DFT results

According to r²SCAN+rVV10, Cs3TlCl6 in P21/c has an atomic volume of 36.4 Å³ per atom. According to r²SCAN+rVV10, Sr$_{2}$LaYSe$_{4}$ in P2/m, no. 10 has an atomic volume of 27.7 Å³ per atom. At the r2SCAN level, Pb5SnS5Se in P3m1 shows a lattice parameter along the a axis of 4.229 Å, a cell parameter along the c axis of 20.74 Å, a mass density of 7.208 g/cc, a mean nearest-neighbour distance of 2.968 Å, a minimum distance from Se to its nearest neighbors of 3.017 Å and a d$_{max}$ from Se to its first coordination shell of 3.055 Å. According to PBEsol, AsAlNSb in P3m1, no. 156 has a spectral reflectance at 589 nm of 43.57 %, a 589 nm extinction coefficient of 2.303, a real part of the complex refractive index at 193 nm of 1.148 and a 193 nm extinction coefficient of 2.265. At the r2SCAN level, YTa$_{2}$Fe$_{9}$ in R-3m, no. 166 shows an absolute value of the spin moment μ$_{S}$ at the Y site (SOC included) of 0.28 μ_B, an absolute value of the spin moment μ$_{S}$ at the Ta site (SOC included) of 0.67 μ_B and a total spin moment M$_{spin}$ with spin–orbit coupling (SOC) of 18.45 μB per formula unit. At the HSE06 level, SrCd$_{2}$Sn$_{2}$ in P2$_{1}$/m, no. 11 shows a computed energy gap of 0.00 eV. At the PBEsol level, HgZn$_{3}$SSe$_{3}$ in Cm, no. 8 shows a formation enthalpy of -0.57 eV/atom. At the r²SCAN+rVV10 level, LiHg$_{2}$I in Cmcm, no. 63 shows an atomic volume of 28.1 Å³ per atom. At the r2SCAN level, Tl$_{2}$CrV$_{2}$Se$_{6}$ in C2/m, no. 12 shows a shortest V–Se bond length of 2.50 Å, a shortest Cr–Se bond length of 2.51 Å and a shortest Tl–Se bond length of 3.20 Å. At the r²SCAN+U level, gillespite-type SrCrSi$_{4}$O$_{10}$ shows a formation energy relative to the convex hull of 3 meV per atom and a mass density of 3.14 g/cc. According to r2SCAN, LaAcO$_{2}$Se in I4mm, no. 107 has a shortest La–O bond length of 2.37 Å, a shortest Ac–O bond length of 2.45 Å and a shortest Ac–Se bond length of 3.49 Å. At the r2SCAN level, Sn in I4/m shows an atomic volume of 28.0 Å³ per atom. When Sn (I41/amd) is measured, the volume is 27.05 Å³/atom (diffraction). At the r²SCAN+rVV10 level, RbLuSe$_{2}$ in R-3m, no. 166 shows a ∂E$_{g}$/∂p of -63.9 meV/GPa, a computed band gap volume deformation potential of 2.78 eV and an incompressibility K of 43.6 GPa. At the PBEsol+DMFT level, cobalt sesquiselenide (Co$_{2}$Se$_{3}$) in P2$_{1}$/m, no. 11 shows a largest local d moment surviving at long times in the paramagnet of 0.162 μ_B, a max. d-shell μ$_{inst}$ of 1.368 μ_B and a quasiparticle mass enhancement of 1.281. At the r2SCAN level, Mg$_{15}$Si in P-6m2, no. 187 shows a product of resistivity and electron mean free path along the least favourable axis of 15.6 ×10⁻¹⁶ Ω m². According to r2SCAN, Ba2Au2Ge in C2/m has an interband part of Im ε(ω) at a photon energy of 3 eV of 4.8 and an interband part of Im ε(ω) at a photon energy of 5 eV of 6.1.